First-principles data

MACE-MPA-0 (machine-learned potential) run on Ti₃VC₂P₂ (P-3m1), uniaxial strain ε = +2.4% along [0001] finished: energy relative to the unstrained cell = 4.947 meV/atom, uniaxial stress, positive in tension = 5.539 GPa
r2SCAN run on calcium metaniobate (CaNb₂O₆) (C2/m) finished: static permittivity = 15; vs measured: CaNb2O6 (Pbcn): static permittivity 22.8 (298 K, component 11, at 5-500 kHz)
r2SCAN+rVV10 run on NaTlNpBr₆ (P-31c) finished: site moments (Np) = 2.98 μB
r2SCAN with HSE06's shift run on amorphous Ge14As12Se74 (remark: a learned potential made the glass; this method failed a lab check: Tauc gap, between like materials) finished: calculated Tauc gap = 1.811 eV
PET-OMat-S (machine-learned potential) run on HfZrTi₂Pd₄Cu₄Ga₄ (I-42m) finished: lowest optical phonon at the zone centre (negative if imaginary) = 16.30 cm⁻¹
HSE06 run on LaCuGa₂ (R-3m) finished: volume = 21 Å³/atom
PBEsol+D3 run on C₃₂H₁₆O₆ (P2₁/c), 2 GPa finished: calculated smallest direct gap = 0.752 eV
PBEsol run on CaHfN₂ (I-42d) finished: hole mass (harmonic mean over directions) = 1.222 m_e, shear modulus (Hill average) = 26.97 GPa, Young's modulus (Hill average) = 73.09 GPa, elastic constant C11 = 204.6 GPa, elastic constant C12 = 75.53 GPa
r2SCAN+rVV10 run on chromium(III) selenide (Cr₂Se₃) (R-3m) finished: site moments (Cr) = 2.93 μB; vs measured: Cr2Se3 (R-3): ordered moment 2.6 μB (for Cr, 6.5 K, quoted from the magnetic structure study of Adachi et al.)
r2SCAN run on LaNi₆Cu₆ (Immm) finished: absorption of a small sphere in water (400 to 700 nm) = 16 μm²/μm³, absorption of a small sphere in water (700 to 1350 nm) = 5.1 μm²/μm³
r2SCAN+rVV10 run on CdIn₂Se₂S₂ (C2) finished: nearest neighbours (In–S) = 2.48 Å, nearest neighbours (Cd–S) = 2.54 Å, nearest neighbours (In–Se) = 2.59 Å
r2SCAN run on Cl as an interstitial at the interface of NiGe(001) on Ge(001), 1.03×10¹⁴ per cm² (remark: another sort of site lies lower; the Fermi level reaches a band edge; an idealized interface; this method failed its lab check) finished: shift of the electron barrier (doped less clean) = 0.01 eV
r2SCAN+U run on Mg₂Mo₃O₈ (P6₃mc) finished: electrons per atom (filled shells, Mo 4d) = 3.9, band centre from the valence band top (filled shells, Mo 4d) = -3.33 eV, electrons per atom (filled shells, O 2p) = 5.0, band centre from the valence band top (filled shells, O 2p) = -3.59 eV
GW (G0W0@r2SCAN) run on InAlN₂ (P3m1), +1% biaxial strain parallel to (11-20) finished: calculated band gap = 2.0 eV; vs measured: Al0.5In0.5N (alloy, wurtzite, P63mc): optical gap 2.56 eV (film, sputtered on sapphire, degenerate n-type 10^20-10^21 cm-3, Burstein-Moss shifted)
r2SCAN+rVV10 run on C₅H₄BrClCuN (P2₁/c) finished: elastic constant (C11) = 33.9 GPa, elastic constant (C12) = 12.1 GPa, elastic constant (C13) = 7.2 GPa, elastic constant (C22) = 25.3 GPa, elastic constant (C23) = 9.2 GPa, elastic constant (C33) = 22.5 GPa
r2SCAN run on Sr3Ca2Mg (Cmmm) finished: interband ε2 (0.5 eV) = 67, interband ε2 (0.75 eV) = 38, interband ε2 (1 eV) = 20, interband ε2 (1.25 eV) = 11, interband ε2 (1.5 eV) = 6.6, interband ε2 (2 eV) = 4.2
r2SCAN with HSE06 band edges run on barium orthogermanate (Ba₂GeO₄) (P2₁/c), N atom occupying an O lattice site (N_O), 4e site at (0.23, 0.18, 0.93), most favorable growth conditions for the defect finished: formation energy with Fermi level at valence band top (charge +3) = -2.35 eV, formation energy with Fermi level at valence band top (charge 0) = 2.30 eV, formation energy with Fermi level at valence band top (charge -1) = 4.85 eV
r2SCAN+rVV10 run on B2 barium telluride finished: isochoric specific heat at 298 K = 0.186 J/(g K)
r2SCAN run on Ir₃Si (I4/mcm) finished: resistivity at 300 K (a) = 88 μΩ cm, resistivity at 300 K (c) = 65 μΩ cm
PBEsol+DMFT run on Rb₃NaRu₂O₈ (P-3m1), neutral Na self-interstitial (Naᵢ), supercell size: 28 atoms finished: largest lasting moment of a d shell in the paramagnet = 1.442 μB, largest instantaneous moment of a d shell = 2.056 μB
HSE06+SOC run on InAs/In₀.₇₅Ga₀.₂₅P heterojunction, (001) orientation, at the in-plane lattice constant of InP finished: electron barrier from the first layer into the second = 0.519 eV, hole barrier from the first layer into the second = 0.500 eV, calculated first layer's gap = 0.319 eV, calculated second layer's gap = 1.337 eV
r2SCAN run on Y₃Pt₁₂Sb (P4/mmm) finished: interband ε2 (0.5 eV) = 45, interband ε2 (0.75 eV) = 37, interband ε2 (1 eV) = 36, interband ε2 (1.25 eV) = 29, interband ε2 (1.5 eV) = 23, interband ε2 (2 eV) = 24
r2SCAN run on Na4CuTeO6 (C2/c) finished: sizes of spin moments (with spin-orbit coupling, Cu) = 0.64 μB, net spin moment (with spin-orbit coupling) = 1.00 μB per formula unit
r2SCAN run on Ta6S (C2/c), neutral Ta vacancy, site 8f at 0.06 0.34 0.59, Ta-rich finished: unrelaxed formation energy = 3.30 eV, change of net moment = 0.0 μB